vdW-DF-cx predicts that monoclinic YSc2In3S6 (C2/m) has a cell volume per atom of 23.0 Å³/atom.
r2SCAN+rVV10 predicts that orthorhombic Rb2PdBrCl3 (Amm2) has a cell volume per atom of 32.3 Å³/atom.
MACE-MPA-0 (machine-learned potential) gives rhombohedral Y3ScO6 (R-3) ([0001] axis strained uniaxially by +4.5%) a cell volume per atom of 14.7 Å³/atom.
r²SCAN predicts that orthorhombic PtBeSi (Pnma) has a cell volume per atom of 13.2 Å³/atom.
Measurements on ZnSiO3 (C2/c) find a volume of 11.05 Å³/atom (diffraction). HSE06 predicts that ilmenite-type ZnSiO3 (R-3) has a cell volume per atom of 9.0 Å³/atom.
HSE06 predicts that orthorhombic YBO2Se (Cmc21) has a cell volume per atom of 19.4 Å³/atom.
r2SCAN+rVV10 predicts that La4YAs5 (I4/m) has a cell volume per atom of 28.5 Å³/atom.
r²SCAN gives tetragonal Ti4NiRh (P4/mmm) (-1% (001) biaxial strain) a cell volume per atom of 14.8 Å³/atom.
r²SCAN gives tetragonal ScRu4Sn3 (I4/mmm) a cell volume per atom of 16.2 Å³/atom.
r²SCAN gives rhombohedral LuSc2WRu4 (R-3m) a cell volume per atom of 16.3 Å³/atom.
r2SCAN+rVV10 predicts that monoclinic Ca2Pt2Bi3 (C2/m) has a cell volume per atom of 25.3 Å³/atom.
r²SCAN gives orthorhombic K4Zn2SnSi (Amm2) a cell volume per atom of 33.1 Å³/atom.
r2SCAN+rVV10 gives triclinic LaYNi2Te5 (P1) a cell volume per atom of 26.5 Å³/atom.
HSE06+D3 predicts that tetragonal Bi15Po2O16Cl15 (P4mm) has a cell volume per atom of 18.2 Å³/atom.
r²SCAN gives hexagonal HoNiP (P63/mmc) a cell volume per atom of 16.5 Å³/atom.
r²SCAN predicts that cubic Sc3FeO (Pm-3m) (-1% (111) biaxial strain) has a cell volume per atom of 16.3 Å³/atom.